We ran DFT-r2SCAN on Sn4Pd2EuNa (Amm2, no. 38) and found that its magnitude of the Eu quadrupole coupling constant is 169 MHz and its Eu NQR frequency ν_NQR (highest line) is 44.9 MHz.
When FeNi2CuN (P4/mmm) is calculated with DFT-r2SCAN, the magnitude of the N quadrupole coupling constant is 0.398 MHz and the N NQR frequency ν_NQR (highest line) is 0.299 MHz.
When Sc2TaRh3 (Cmmm) is calculated with DFT-r2SCAN, the magnitude of the Ta quadrupole coupling constant is 449 MHz and the Ta NQR frequency ν_NQR (highest line) is 95.7 MHz.
We ran DFT-r2SCAN on Sc4RuZnGa2 (R-3m) and found that its magnitude of the Zn quadrupole coupling constant is 4.72 MHz, its Zn NQR frequency ν_NQR (highest line) is 1.42 MHz, its electric field gradient V_zz at Ga is 0.94 ×10²¹ V/m², its EFG asymmetry parameter η at the Ga site is 0.00, its magnitude of the Ga quadrupole coupling constant is 3.89 MHz and its Ga NQR frequency ν_NQR (highest line) is 1.95 MHz.
We ran DFT-r2SCAN on SrHfF6 (Cmme) and found that its magnitude of the Hf quadrupole coupling constant is 1730 MHz and its Hf NQR frequency ν_NQR (highest line) is 371 MHz.
When SrCoNbO5 (C2/c) is calculated with r2SCAN+U, the magnitude of the Co quadrupole coupling constant is 149 MHz, the Co NQR frequency ν_NQR (highest line) is 31.4 MHz, the electric field gradient V_zz at Nb is -4.13 ×10²¹ V/m², the EFG asymmetry parameter η at the Nb site is 0.47, the magnitude of the Nb quadrupole coupling constant is 31.9 MHz and the Nb NQR frequency ν_NQR (highest line) is 5.23 MHz.
We ran DFT-r2SCAN on AlB2-type Ga2Ba and found that its magnitude of the Ga quadrupole coupling constant is 14.4 MHz and its Ga NQR frequency ν_NQR (highest line) is 7.19 MHz. As measured, it has a quadrupole coupling of 18.4 MHz (for Ga, for ⁶⁹Ga, by nuclear magnetic resonance, on a powder).
When Rb2K2OI2 (I4/mmm) is calculated with r2SCAN+rVV10, the magnitude of the K quadrupole coupling constant is 11.8 MHz, the K NQR frequency ν_NQR (highest line) is 5.92 MHz, the electric field gradient V_zz at O is -0.48 ×10²¹ V/m², the EFG asymmetry parameter η at the O site is 0.00, the magnitude of the O quadrupole coupling constant is 0.296 MHz and the O NQR frequency ν_NQR (highest line) is 0.089 MHz.
When AlCuCa (P-62m, no. 189) is calculated with DFT-r2SCAN, the magnitude of the Al quadrupole coupling constant is 0.971 MHz and the Al NQR frequency ν_NQR (highest line) is 0.285 MHz.
When ThCr2Si2-type KNi2Se2 (I4/mmm) is calculated with DFT-r2SCAN, the magnitude of the Ni quadrupole coupling constant is 11.1 MHz, the Ni NQR frequency ν_NQR (highest line) is 5.57 MHz, the electric field gradient V_zz at Se is -7.42 ×10²¹ V/m² and the EFG asymmetry parameter η at the Se site is 0.00.
When Zn4Ca2Ba (Immm, no. 71) is calculated with DFT-r2SCAN, the magnitude of the Ca quadrupole coupling constant is 0.723 MHz and the Ca NQR frequency ν_NQR (highest line) is 0.151 MHz.
We ran DFT-r2SCAN on Zr2TiPt (P4/mmm) and found that its magnitude of the Ti quadrupole coupling constant is 23.9 MHz and its Ti NQR frequency ν_NQR (highest line) is 5.13 MHz.
We ran DFT-r2SCAN on AlGaY4O (Cmcm, no. 63) and found that its magnitude of the Al quadrupole coupling constant is 2.61 MHz, its Al NQR frequency ν_NQR (highest line) is 0.775 MHz, its electric field gradient V_zz at O is 4.36 ×10²¹ V/m², its EFG asymmetry parameter η at the O site is 0.01, its magnitude of the O quadrupole coupling constant is 2.70 MHz and its O NQR frequency ν_NQR (highest line) is 0.809 MHz.
When K2BaBe2H8 (R-3m) is calculated with DFT-r2SCAN, the magnitude of the Ba quadrupole coupling constant is 32.3 MHz, the Ba NQR frequency ν_NQR (highest line) is 16.2 MHz, the electric field gradient V_zz at Be is 0.072 ×10²¹ V/m², the EFG asymmetry parameter η at the Be site is 0.00, the magnitude of the Be quadrupole coupling constant is 0.092 MHz and the Be NQR frequency ν_NQR (highest line) is 0.046 MHz.
When VNiTe5 (Cmcm, no. 63) is calculated with r2SCAN+rVV10, the magnitude of the V quadrupole coupling constant is 1.02 MHz and the V NQR frequency ν_NQR (highest line) is 0.203 MHz.
When ZnAu3Sr (I4mm, no. 107) is calculated with DFT-r2SCAN, the magnitude of the Zn quadrupole coupling constant is 8.34 MHz and the Zn NQR frequency ν_NQR (highest line) is 2.50 MHz.
We ran DFT-r2SCAN on Rh2NbSc (P4/mmm, no. 123) and found that its magnitude of the Nb quadrupole coupling constant is 8.16 MHz, its Nb NQR frequency ν_NQR (highest line) is 1.36 MHz, its electric field gradient V_zz at Rh is 4.64 ×10²¹ V/m² and its EFG asymmetry parameter η at the Rh site is 0.00.
We ran DFT-r2SCAN on TaSc2LiN4 (Fmm2, no. 42) and found that its magnitude of the Sc quadrupole coupling constant is 8.61 MHz, its Sc NQR frequency ν_NQR (highest line) is 1.84 MHz, its electric field gradient V_zz at Ta is -27.6 ×10²¹ V/m², its EFG asymmetry parameter η at the Ta site is 0.37, its magnitude of the Ta quadrupole coupling constant is 2112 MHz and its Ta NQR frequency ν_NQR (highest line) is 446 MHz.
When Nb2ZnRa3O9 (P-3m1, no. 164) is calculated with DFT-r2SCAN, the magnitude of the Nb quadrupole coupling constant is 6.69 MHz and the Nb NQR frequency ν_NQR (highest line) is 1.12 MHz.
We ran DFT-r2SCAN on Al3MgGe3 (R-3, no. 148) and found that its magnitude of the Al quadrupole coupling constant is 1.76 MHz, its Al NQR frequency ν_NQR (highest line) is 0.496 MHz, its electric field gradient V_zz at Ge is 3.99 ×10²¹ V/m², its EFG asymmetry parameter η at the Ge site is 0.28, its magnitude of the Ge quadrupole coupling constant is 18.9 MHz and its Ge NQR frequency ν_NQR (highest line) is 3.13 MHz.
When Mn3Co2RuAs3 (Amm2) is calculated with DFT-r2SCAN, the magnitude of the Ru quadrupole coupling constant is 13.0 MHz and the Ru NQR frequency ν_NQR (highest line) is 3.84 MHz.
We ran r2SCAN+rVV10 on Janus SnSeS (P3m1, no. 156) and found that its magnitude of the S quadrupole coupling constant is 9.88 MHz and its S NQR frequency ν_NQR (highest line) is 4.94 MHz.
When CaTaO2N (Pmc21) is calculated with DFT-r2SCAN, the magnitude of the N quadrupole coupling constant is 1.41 MHz and the N NQR frequency ν_NQR (highest line) is 1.20 MHz.
When Cu2Mg2Sr3Sb4 (P-3m1, no. 164) is calculated with r2SCAN+rVV10, the magnitude of the Cu quadrupole coupling constant is 38.5 MHz and the Cu NQR frequency ν_NQR (highest line) is 19.2 MHz.
When Li2SrSnO4 (I-42m) is calculated with DFT-r2SCAN, the magnitude of the O quadrupole coupling constant is 4.94 MHz and the O NQR frequency ν_NQR (highest line) is 1.48 MHz.
We ran r2SCAN+rVV10 on La2BaSe4 (I-42d, no. 122) and found that its magnitude of the La quadrupole coupling constant is 31.5 MHz, its La NQR frequency ν_NQR (highest line) is 6.18 MHz, its electric field gradient V_zz at Se is 3.94 ×10²¹ V/m² and its EFG asymmetry parameter η at the Se site is 0.81.
When Zn2LaCaSi2 (P-3m1, no. 164) is calculated with DFT-r2SCAN, the magnitude of the La quadrupole coupling constant is 9.80 MHz, the La NQR frequency ν_NQR (highest line) is 2.10 MHz, the electric field gradient V_zz at Zn is 7.59 ×10²¹ V/m², the EFG asymmetry parameter η at the Zn site is 0.00, the magnitude of the Zn quadrupole coupling constant is 22.4 MHz and the Zn NQR frequency ν_NQR (highest line) is 6.71 MHz.
We ran r2SCAN+rVV10 on Bi2PtBa (Cmmm, no. 65) and found that its magnitude of the Bi quadrupole coupling constant is 511 MHz and its Bi NQR frequency ν_NQR (highest line) is 84.4 MHz.
When FrK2Cu3As2 (R-3m) is calculated with r2SCAN+rVV10, the magnitude of the As quadrupole coupling constant is 7.46 MHz and the As NQR frequency ν_NQR (highest line) is 3.73 MHz.
We ran DFT-r2SCAN on Bi2YLi2Na (P-3m1, no. 164) and found that its magnitude of the Li quadrupole coupling constant is 0.046 MHz, its Li NQR frequency ν_NQR (highest line) is 0.023 MHz, its electric field gradient V_zz at Y is -0.89 ×10²¹ V/m², its EFG asymmetry parameter η at the Y site is 0.00, its electric field gradient V_zz at Bi is 3.30 ×10²¹ V/m² and its EFG asymmetry parameter η at the Bi site is 0.00.
We ran r2SCAN+U+rVV10 on Ti2I2BrCl (Pmn2_1, no. 31) and found that its magnitude of the Cl quadrupole coupling constant is 5.75 MHz and its Cl NQR frequency ν_NQR (highest line) is 3.00 MHz.
When Ti4LaSr2NaO12 (P-42m, no. 111) is calculated with DFT-r2SCAN, the magnitude of the La quadrupole coupling constant is 43.1 MHz, the La NQR frequency ν_NQR (highest line) is 9.23 MHz, the electric field gradient V_zz at Ti is -1.01 ×10²¹ V/m², the EFG asymmetry parameter η at the Ti site is 0.56, the magnitude of the Ti quadrupole coupling constant is 6.02 MHz and the Ti NQR frequency ν_NQR (highest line) is 1.25 MHz.